Computed values

Within MS1, Ba3Ca [Cmmm] is found to have a volume of 60.3 Å³/atom.
2H-SiC [P63mc] was studied in Tersoff (force field), where its volume equals 10.1 Å³/atom. As measured, SiC (P63mc) has a volume of 10.34 Å³/atom (diffraction).
Ag₃CoAl₄ [P4/mmm, tetragonal] was studied in MACE-MPA-0 (machine-learned potential), where its volume equals 15.2 Å³/atom.
Within DFT-r2SCAN, hexagonal diamond silicon [P6₃/mmc, hexagonal] is found to have a volume of 20.1 Å³/atom. Experimentally, Si (Fd-3m) has a volume of 20.02 Å³/atom (diffraction).
Zr4Nb4Al3Ga [Amm2] was studied in DFT-r2SCAN, where its volume equals 19.3 Å³/atom.
PdPt₃Ag₂ [P3̄m1, trigonal] was studied in DFT-r2SCAN, where its volume equals 15.7 Å³/atom.
LaTeBr [Pnma, orthorhombic] was studied in r2SCAN+rVV10, where its volume equals 35.9 Å³/atom.
Within DFT-r2SCAN, BaZn2Ge2 [I4/mmm] is found to have a volume of 21.8 Å³/atom.